{"formula": "W6Ta", "sg": "C2/m, no. 12", "xc": "GFN1-xTB (tight binding)", "remark": "without LO-TO splitting", "maximum zone-center phonon frequency (no LO-TO splitting) [1/cm]": 238}
{"formula": "cesium superoxide (CsO2)", "sg": "C2/m, no. 12", "xc": "r²SCAN", "remark": "has imaginary modes; without LO-TO splitting", "maximum zone-center phonon frequency (no LO-TO splitting) [1/cm]": 1211, "experimental value": "CsO2 (I4/mmm): highest zone-centre phonon 1134 cm⁻¹ (powder, 295 K, Raman)"}
{"formula": "Mo3V", "sg": "Fm-3m, no. 225", "xc": "optB86b-vdW", "remark": "without LO-TO splitting", "maximum zone-center phonon frequency (no LO-TO splitting) [1/cm]": 274}
{"formula": "Zr2(PO4)2(SeO4)", "sg": "Cc", "xc": "r²SCAN", "remark": "has imaginary modes; without LO-TO splitting", "maximum zone-center phonon frequency (no LO-TO splitting) [1/cm]": 1188}
{"formula": "Ti2MgO4", "sg": "Fd-3m, no. 227", "case": "+2% [001] uniaxial strain, lateral dimensions fixed", "xc": "HSE", "remark": "without LO-TO splitting", "maximum zone-center phonon frequency (no LO-TO splitting) [1/cm]": 635}
{"formula": "CoMoEuP2", "sg": "I-4m2, no. 119", "xc": "r²SCAN", "remark": "doubtful: it relaxed to a cell whose proportions differ from the given one's by over 8%; without LO-TO splitting", "maximum zone-center phonon frequency (no LO-TO splitting) [1/cm]": 432}
{"formula": "Cs2SiCl4Br2", "sg": "I4/mmm, no. 139", "xc": "HSE", "remark": "without LO-TO splitting", "maximum zone-center phonon frequency (no LO-TO splitting) [1/cm]": 421}
{"formula": "thallium(I) borohydride (TlBH4)", "sg": "F-43m, no. 216", "xc": "r2SCAN0", "remark": "without LO-TO splitting", "maximum zone-center phonon frequency (no LO-TO splitting) [1/cm]": 2353}
{"formula": "Ag5Si", "sg": "P-62m", "xc": "PET-OMat-S (machine-learned potential)", "remark": "without LO-TO splitting", "maximum zone-center phonon frequency (no LO-TO splitting) [1/cm]": 165}
{"formula": "scheelite-type zirconium germanate", "case": "under biaxial strain of +0.8% in the (100) plane", "xc": "rigid-ion Morse (force field)", "remark": "without LO-TO splitting", "maximum zone-center phonon frequency (no LO-TO splitting) [1/cm]": 896, "experimental value": "unstrained ZrGeO4 (I41/a): highest zone-centre phonon 802 cm⁻¹ (powder, Raman spectroscopy)"}
{"formula": "AgNi", "sg": "R-3m, no. 166", "xc": "EAM (force field)", "remark": "without LO-TO splitting", "maximum zone-center phonon frequency (no LO-TO splitting) [1/cm]": 259}
{"formula": "Tl2TeCl6", "sg": "Fm-3m, no. 225", "xc": "r2SCAN+rVV10", "remark": "has imaginary modes; without LO-TO splitting", "maximum zone-center phonon frequency (no LO-TO splitting) [1/cm]": 305}
{"formula": "PdZrGe", "sg": "Pnma, no. 62", "xc": "r²SCAN", "remark": "without LO-TO splitting", "maximum zone-center phonon frequency (no LO-TO splitting) [1/cm]": 252}
{"formula": "HfAu2Cl2Br4", "sg": "C2/m, no. 12", "case": "at the lattice parameters of Tl2HfCl2Br4", "xc": "r²SCAN", "remark": "without LO-TO splitting", "maximum zone-center phonon frequency (no LO-TO splitting) [1/cm]": 257}
{"formula": "platinum disulfide (PtS2)", "sg": "R-3m, no. 166", "xc": "r2SCAN+rVV10", "remark": "without LO-TO splitting", "maximum zone-center phonon frequency (no LO-TO splitting) [1/cm]": 348, "experimental value": "PtS2 (P-3m1): highest zone-centre phonon 343 cm⁻¹ (film, Raman)"}
{"formula": "stannite HgCu2GeS4", "xc": "r²SCAN", "remark": "without LO-TO splitting", "maximum zone-center phonon frequency (no LO-TO splitting) [1/cm]": 373}